rVV10 run on VSn2PtSe8 (P3m1) finished: lattice parameter a = 3.821 Å, c lattice constant = 23.04 Å, theoretical density = 6.357 g/cm^3, mean nearest-neighbor separation = 2.668 Å, d_min(V–first shell) = 2.588 Å, maximum first-shell V–neighbour separation r_max = 2.614 Å
r²SCAN run on Föppl-structure LiO, +1% equibiaxial strain in (11-20) finished: lattice parameter a = 3.132 Å, c lattice constant = 7.671 Å, theoretical density = 2.354 g/cm^3, mean nearest-neighbor separation = 1.786 Å, d_min(O–first shell) = 1.530 Å, maximum first-shell O–neighbour separation r_max = 1.530 Å [experimental value: unstrained LiO (hexagonal, P63/mmc): density = 2.31 g/cm³ (298 K); unstrained LiO (P63/mmc): a = 3.164, c = 7.724 Å (diffraction)]
r2SCAN+D4 run on α-Ta2C finished: lattice parameter a = 3.107 Å, c lattice constant = 4.936 Å [experimental value: a = 3.097, c = 4.94 Å]
r²SCAN run on ordered AlAs0.125Sb0.875 (P3m1), Se_{Sb} center (site 2 of 7), 1 in every 21 substituted finished: lattice parameter a = 4.313 Å, c lattice constant = 28.27 Å, average distance from the dopant site to its 4 nearest neighbors = 2.591 Å, relative change in mean atomic volume = -0.512 %
r2SCANh run on rutile-type CoF2 finished: lattice parameter a = 4.665 Å, c lattice constant = 3.178 Å [experimental value: a = 4.695, c = 3.18 Å (rutile)]
GGA-PBEsol run on Ti4AlN3 (P63/mmc), +2.4% biaxial strain in the (0001) plane finished: lattice parameter a = 3.036 Å, c lattice constant = 22.94 Å, theoretical density = 4.723 g/cm^3, mean nearest-neighbor separation = 2.186 Å, d_min(N–first shell) = 2.070 Å, maximum first-shell N–neighbour separation r_max = 2.141 Å [experimental value: unstrained Ti4AlN3 (P63/mmc): a = 2.99, c = 23.37 Å; unstrained Ti4AlN3 (hexagonal, P63/mmc): density = 4.76 g/cm³ (calculated from lattice parameters)]
r²SCAN run on CaSe2 (I4/mcm) finished: lattice parameter a = 6.267 Å, c lattice constant = 7.531 Å, theoretical density = 4.446 g/cm^3, mean nearest-neighbor separation = 2.627 Å
r²SCAN run on LaPdCd (P-62m) finished: lattice parameter a = 7.755 Å, c lattice constant = 4.131 Å, theoretical density = 8.284 g/cm^3, mean nearest-neighbor separation = 2.953 Å, shortest interatomic distance = 2.808 Å
r²SCAN run on Sr2OPo (P4/nmm) finished: lattice parameter a = 4.838 Å, c lattice constant = 9.652 Å, theoretical density = 5.883 g/cm^3, mean nearest-neighbor separation = 2.673 Å
HSE run on SrPb5S6 (C2/m), at 1.5 GPa finished: lattice parameter a = 7.265 Å, lattice parameter b = 12.59 Å, c lattice constant = 7.268 Å, theoretical density = 6.975 g/cm^3, mean nearest-neighbor separation = 2.962 Å, average of the 6 shortest interatomic distances from the S site = 2.967 Å
r²SCAN run on ScTi3 (Cmcm) finished: lattice parameter a = 6.083 Å, lattice parameter b = 10.50 Å, c lattice constant = 4.706 Å, theoretical density = 4.166 g/cm^3, mean nearest-neighbor separation = 2.925 Å
r²SCAN run on CdZnHg2STe3 (Amm2), -2.4% equibiaxial strain in (001) finished: lattice parameter a = 4.335 Å, lattice parameter b = 8.683 Å, c lattice constant = 12.98 Å, theoretical density = 6.756 g/cm^3, mean nearest-neighbor separation = 2.599 Å, d_min(Te–first shell) = 2.602 Å